Computed values

half-Heusler NbFeBi (F-43m) by PBEsol → calculated density 10.96 g/cc, avg. NN distance r_NN 2.601 Å, lattice parameter a 6.006 Å, mean Bi-site bond distance (CN = 4) 2.601 Å
vanadium(II) oxide (VO) (P63/mmc) by HSE06 → computed E_g (direct) 3.40 eV, calculated density 5.65 g/cc [measured: VO (Fm-3m): density = 5.758 g/cm³]
Ba1 O2 Pd1 (Cmcm) by HSE06 → computed E_g (direct) 3.76 eV
cobalt(III) oxyfluoride (CoOF) (P3m1) by r2SCAN+rVV10 → calculated density 5.24 g/cc, energy relative to competing phases 152 meV/atom, atomisation energy per atom 4.50 eV per atom
ScAlN2 (P-4m2), +0.75% biaxial strain in the (100) plane by PBE → effective mass of electrons 0.64 m_e
Ag1 In1 Ni2 (Fm-3m) by PBEsol → lowest q = 0 optical phonon frequency ν_opt (minus sign if imaginary) 151.8 cm-1
Cs2 F10 K2 V3 (C2/m) by r2SCAN+U → largest atom-resolved magnetic moment 2.20 μ_B, saturation magnetisation μ_0M_s 0.00 T, energy advantage of parallel spin alignment over the best alternative arrangement -87 meV per magnetic atom
Al2 Ba2 La1 Nb1 O9 (P-3m1) by r2SCAN → volume per atom 12.1 A^3/atom
Al1 Mn9 (Pmc21) by r2SCAN → ΔE_f -0.06 eV per atom
Mg1 O3 Zn2 (100) (Cmc21), 9.7 Å slab by PBEsol → surface electron affinity 4.54 eV
Cd1 Cl1 F1 (Imma) by r2SCAN → energy relative to competing phases 46 meV/atom
chromium(III) oxide chloride (CrOCl) (Pmmn) by PBE+U (remark: the magnetic order is undecided) → largest atom-resolved magnetic moment 2.51 μ_B, saturation magnetisation μ_0M_s 0.63 T, energy advantage of parallel spin alignment over the best alternative arrangement 0.0 meV per magnetic atom
Cu1 K2 Sr1 (P-3m1) by r2SCAN → total magnetic moment per atom 0.00 Bohr magnetons per atom
lithium silicofluoride (Li2SiF6) (P31c) by HSE06 → total magnetic moment per atom 0.00 Bohr magnetons per atom
NaInF4 (Cmmm) by HSE06 → computed bandgap energy 6.77 eV
cubic strontium zirconium trioxide by HSE06@PBE → computed minimum direct band gap 5.560 eV
B3 zinc monoxide, P = 8 GPa by PBE → computed minimum direct band gap 0.759 eV [measured: ZnO (zinc blende, F-43m) at ambient pressure: band gap = 3.27 eV]
α-magnesium dihydride (P42/mnm), uniaxial [110] strain of +0.5% by AM05 → volume per atom 10.2 A^3/atom [measured: unstrained MgH2 (P42/mnm): volume = 10.27 Å³/atom (diffraction)]
silver gallium disulfide (AgGaS2) (P-4m2) by PBEsol → total-energy difference E − E(ordered I-42d) 28.15 meV/atom
Ce1 Li1 N1 O1 (P4/nmm) by r2SCAN+rVV10 → volume per atom 15.9 A^3/atom
In2 Na1 (Fd-3m) by PBEsol → calculated density 5.162 g/cc, avg. NN distance r_NN 3.239 Å, lattice parameter a 8.663 Å, mean In-site bond distance (CN = 6) 3.063 Å
SrGaSiH (P3m1) by PBEsol → elastic stiffness constant C33 66.14 GPa, elastic stiffness constant C44 44.35 GPa, Poisson's ratio (Voigt–Reuss–Hill average) 0.180, longitudinal wave speed c_L in a polycrystal 5.202 km/s, polycrystalline shear wave velocity 3.250 km/s, elastic Debye temperature θ_D 406.1 K
Ag1 Cs2 Fe2 O3 (P63/m) by r2SCAN → ΔE_f -1.14 eV per atom
Ac2 S4 Sr1 (Cmcm) by r2SCAN → total magnetic moment per atom 0.00 Bohr magnetons per atom
K1 Mn1 O2 (C2/m), double counting: following, kelvin: 600 by PBEsol+DMFT at 600 K, paramagnetic → energy gap from paramagnetic DMFT 2.6 eV, DMFT long-time local moment along one axis in the paramagnetic state, maximum over sites 3.9 μ_B, largest DMFT instantaneous local moment m_inst along the spin quantisation axis 4.00 μ_B
delta-hafnium(III) nitride, biaxially strained by +3% in the (001) plane by SevenNet-0 (machine-learned potential) → lowest q = 0 optical phonon frequency ν_opt (minus sign if imaginary) 287.3 cm-1
Pt3 S6 Sc2 (C2/m) by r2SCAN+D4 → calculated density 6.67 g/cc, energy relative to competing phases 215 meV/atom
Ag1 Ca1 Sr1 (Cmcm) by r2SCAN → calculated density 3.64 g/cc, energy relative to competing phases 27 meV/atom, atomisation energy per atom 2.44 eV per atom, total DOS at the Fermi energy 0.80 per eV per atom
mercury(II) metavanadate (HgV2O6) (I4/mmm) by r2SCAN+U → total magnetic moment per atom 0.00 Bohr magnetons per atom
Co3 Ru1 Si8 (Cmmm) by PBEsol → volume per atom 13.1 A^3/atom
LaPb3Te4 (Pm-3m) by LDA → volume per atom 32.8 A^3/atom
CsAuF3 (I4/mmm) by r2SCAN+rVV10 → calculated density 6.54 g/cc, energy relative to competing phases 50 meV/atom, atomisation energy per atom 3.38 eV per atom